Calculated properties

formula	space group	system	functional	remark	result	expt.
Fm-3m Au(111) on P63/mmc Li3P(10-10)	-	-	r2SCAN+rVV10	this method failed a lab check: work of separation	W_sep 1.13 J/m²	-
PrPd2Si2	No. 139	-	r²SCAN	-	G-modulus 62 GPa; elastic modulus 162 GPa	-
C10H4Cl5NO2S	P-1	-1% uniaxial strain along [001]	HSE06+D3(BJ)	-	average volume per atom 15.3 A^3/atom	unstrained C10H4Cl5NO2S (P-1): volume = 15.86 Å³/atom (294 K, diffraction)
BaPdGaSn	No. 160	-	r²SCAN	-	plasma energy 4.18 eV; vF,rms 5.81 ×10⁵ m/s; electrical resistivity times electron MFP 18.3 ×10⁻¹⁶ Ω m²; minimum unscreened plasma frequency 2.94 eV; largest intraband plasma frequency 4.68 eV; ρλ product along the best axis 15.3 ×10⁻¹⁶ Ω m²	-
SmBi2O4Cl	P4/mmm	-	HSE	-	average volume per atom 17.1 A^3/atom	volume = 16.90 Å³/atom (diffraction)
Pd6In2B	No. 123	-	r²SCAN	-	bulk modulus K 157 GPa	-
ZrBr3	No. 193	-	r2SCAN+rVV10	-	ΔE_hull 0.0 meV atom⁻¹; D_calc 4.49 g/cc	density = 4.52 g/cm³ (hexagonal)
(1 0 0) NbFeSb surface	No. 216	non-spin-polarized	r²SCAN	-	surface formation energy 2.41 J/m²	-
ordered Ba0.5Sr0.5Nb2O6	No. 123	free carriers (electrons)	HSE06 + spin-orbit coupling	-	maximum PF/τ at 300 K with a Seebeck coefficient of at least 100 μV/K in magnitude 22 ×10¹⁰ W/(m K² s)	-
Sr4Ag3Al	Pmm2	-	r²SCAN	-	stiffness coefficient c11 33.2 GPa; stiffness coefficient c12 26.6 GPa; stiffness coefficient c13 21.5 GPa; stiffness coefficient c22 43.4 GPa; stiffness coefficient c23 26.6 GPa; stiffness coefficient c33 34.9 GPa	-
Na2GaI3	No. 15	-	r²SCAN	-	ΔEf -1.20 eV/atom	-
chalcopyrite CuAlSe2	-	-	rVV10	-	computed VBM–CBM gap 0.62 eV	band gap = 2.67 eV (295 K)
ZnGeTeO6	No. 149	-	r2SCAN+rVV10	-	D_calc 6.26 g/cc; E_hull (compound itself excluded from the hull) 9 meV atom⁻¹; E_coh 4.31 eV/atom	-
AgInTeS	No. 9	-	r2SCAN + spin-orbit coupling	The undoped crystal's own electrons and holes change the coefficient by 10 μV/K or more up to 10¹⁹ per cm³ at 900 K, and the second set's often at heavier doping and lower temperature too. Those values, of which some even have their sign reversed, hang on the gap, and on giving electrons and holes the same relaxation time. r2SCAN usually makes a gap too narrow. HSE06 gives these bands a gap of 1.09 eV	thermopower S (undoped, best-conducting direction, 600 K) -350 μV K⁻¹; thermopower S (undoped, best-conducting direction, 900 K) -251 μV K⁻¹; S (undoped, second-best conducting axis, 600 K) -455 μV K⁻¹; S (undoped, second-best conducting axis, 900 K) -318 μV K⁻¹; intrinsic Seebeck coefficient along the least conductive principal axis at 600 K -436 μV K⁻¹; intrinsic Seebeck coefficient along the least conductive principal axis at 900 K -308 μV K⁻¹	-
Hf2Ir5Be2In	No. 127	-	r²SCAN	-	G-modulus 117 GPa; elastic modulus 301 GPa	-
Pb2Hg3S4Se	No. 160	fixed Pb2Cd3S4Se cell	r²SCAN	-	average nearest-neighbour interatomic distance 2.641 Å; ⟨d⟩ from the Hg site to its 4 NNs 2.589 Å	-